crystal & space group & case & method & remark & result & observed \\
\hline
indium thioiodide & Pmmn, No. 59 & - & r²SCAN+rVV10 & - & calculated density 4.92 g cm⁻³; E_compound − E_competing phases 11 meV atom⁻¹; cohesive energy 3.08 eV per atom & InSI (tetragonal): density 4.11 g/cm³ (experimental density, not X-ray) \\
nickel manganese selenide Ni₂MnSe₃ & P6₃/mmc, No. 194 & - & r²SCAN+rVV10 & - & magnetic moment 0.00 μ_B/atom & - \\
Ir2CuAl & P3m1 & - & PBEsol & - & formation energy -0.12 eV per atom & - \\
tetragonal silver indium disulfide & - & - & r²SCAN+rVV10 & - & magnetic moment 0.00 μ_B/atom & - \\
AlEuSiN₃ & Cc, No. 9 & - & r2SCAN & - & highest magnetic moment on any atom 6.75 μB; μ0M 1.12 T; energy advantage of parallel spin alignment over the best alternative arrangement 4 meV per magnetic atom & - \\
Mo6Be2C7 & R-3m & - & r²SCAN, quasi-harmonic to first order & - & r²SCAN linear thermal expansion coefficient αc at 300 K 3.8 ppm/K & - \\
A15 PtV₃ & - & - & r2SCAN & - & cell parameter a 4.783 Å; calculated density 10.56 g cm⁻³; mean nearest-neighbour distance 2.462 Å & a = 4.817 Å (A15) \\
calcite (calcium carbonate) & - & -1.5% uniaxial strain along [0001] & PBEsol & - & cell volume per atom 12.1 Å³/atom & unstrained CaCO3 (R-3c): volume 12.25 Å³/atom (295 K, diffraction) \\
CaCu5-type Cu₅Y & - & - & PET-OMat-S (machine-learned potential) & - & formation energy -0.20 eV per atom & - \\
epsilon-Ti2N & P42/mnm & +1.2% biaxial strain in the (001) plane & PBEsol & - & calculated band gap 0.00 eV & - \\
cesium silver iron fluoride Cs₂AgFeF₆ & R3̄m, No. 166 & - & r²SCAN+U & - & highest magnetic moment on any atom 4.09 μB; μ0M 0.00 T; energy advantage of parallel spin alignment over the best alternative arrangement -1 meV per magnetic atom & - \\
Li2O & Fm-3m & - & LDA & - & hole eff. mass (directional harmonic avg.) 1.316 m₀ & - \\
indium sesquitelluride & C2/m, No. 12 & - & r²SCAN+rVV10 & - & cell volume per atom 36.5 Å³/atom & In2Te3 (F-43m): volume 35.18 Å³/atom (diffraction) \\
rhombohedral tetraaluminium tricarbide & - & -0.8% biaxial strain in the (0001) plane & PET-OMat-S (machine-learned potential) & - & wavenumber of the lowest-lying optical phonon at the Brillouin zone centre (negative if imaginary) 160.4 1/cm; average lattice thermal conductivity at 300 K 25.17 W/m·K; lattice contribution to the thermal conductivity normal to the c axis at 300 K 27.22 W/m·K; κL,c(300 K) 21.06 W/m·K; average lattice thermal conductivity of the isotopically pure crystal at 300 K 25.23 W/m·K & - \\
AlBPSb & P3m1, No. 156 & - & HSEsol & - & calculated minimum direct energy gap 1.890 eV & - \\
Sr₂N₂H₄ & Imm2, No. 44 & - & r2SCAN & - & calculated density 2.95 g cm⁻³; E_compound − E_competing phases 68 meV atom⁻¹; cohesive energy 3.46 eV per atom & - \\
Rb₄BrF₃ & Pm3̄m, No. 221 & - & PBEsol & - & orientationally averaged electronic relative permittivity εr,∞ 2.209; directionally averaged long-wavelength refractive index 1.486; birefringence Δn (ne − no) 0.000 & - \\
lutetium silver sulfide LuAgS₂ & Pnma, No. 62 & - & r2SCAN & - & calculated density 6.64 g cm⁻³; E_compound − E_competing phases -12 meV atom⁻¹; cohesive energy 4.79 eV per atom & - \\
Fe₂SrOS₂ & Pmmn, No. 59 & - & r²SCAN+rVV10 & - & calculated density 4.20 g cm⁻³; E_compound − E_competing phases -2 meV atom⁻¹; cohesive energy 4.96 eV per atom & - \\
potassium zinc hydride K₃ZnH₅ & I4/mcm, No. 140 & - & PBE & - & formation energy -0.23 eV per atom & - \\
(100) ZnCd₂S₂Se surface & I4̄m2, No. 119 & 4.1 Å film & r²SCAN+D4 & - & surface electron affinity (EA) 3.53 eV & - \\
cesium lutetium fluoride CsLu₂F₇ & Cmmm, No. 65 & - & an optimally tuned hybrid (PBE-based, with a spin-orbit correction) & - & offset of the lowest direct gap above the band gap, calculated with the optimally tuned hybrid 0.00 eV & - \\
barium palladium tungsten oxide Ba₂PdWO₆ & Fm3̄m, No. 225 & - & r2SCAN & - & calculated density 7.78 g cm⁻³; E_compound − E_competing phases 64 meV atom⁻¹; cohesive energy 5.73 eV per atom & - \\
ordered Mg₀.₅Zn₀.₅Te & P4̄m2, No. 115 & -0.5% biaxial strain in the (001) plane & PBEsol & - & hole eff. mass (directional harmonic avg.) 0.279 m₀; strain energy 0.254 meV atom⁻¹; average of the two in-plane principal stresses (tension taken as positive) -0.248 GPa & - \\
magnesium metagermanate & R3̄c, No. 167 & - & PBEsol & - & G_Hill 54.90 GPa; polycrystalline Young's modulus (Hill) 140.5 GPa; c11 240.6 GPa; c12 103.8 GPa; c13 46.34 GPa & - \\
BaCaHfSnO6 & F-43m & - & HSE06@PBE & - & calculated minimum direct energy gap 5.658 eV & - \\
NaCl-type barium monosulfide & - & -0.75% biaxial strain in the (111) plane & GLLB-SC & - & hole eff. mass (directional harmonic avg.) 0.687 m₀ & - \\
hafnium(III) iodide & P6₃/mcm, No. 193 & - & r²SCAN+D4 & - & formation energy -1.01 eV per atom & - \\
LaTiBO5 & P21/c & no spin & r2SCAN & - & formation energy -3.29 eV per atom & - \\
Ga₂InP₂As & P3m1, No. 156 & - & PET-OMat-S (machine-learned potential) & - & formation energy -0.31 eV per atom & - \\
HfZrN2 & P-6m2 & - & PBEsol & - & cell volume per atom 11.6 Å³/atom & - \\
GaBPSb & P3m1, No. 156 & - & PBEsol & doubtful & orientationally averaged electronic relative permittivity εr,∞ 11.45; average lattice thermal conductivity at 300 K 67.11 W/m·K; lattice contribution to the thermal conductivity normal to the c axis at 300 K 73.26 W/m·K; κL,c(300 K) 54.80 W/m·K; average lattice thermal conductivity of the isotopically pure crystal at 300 K 70.87 W/m·K; directionally averaged long-wavelength refractive index 3.384 & - \\